DFT results

cubic La2Zr2O7 (lanthanum zirconium oxide) in Fd-3m
functional: HSE06
volume: 14.2 Å³/atom
observed: volume 14.35 Å³/atom (diffraction)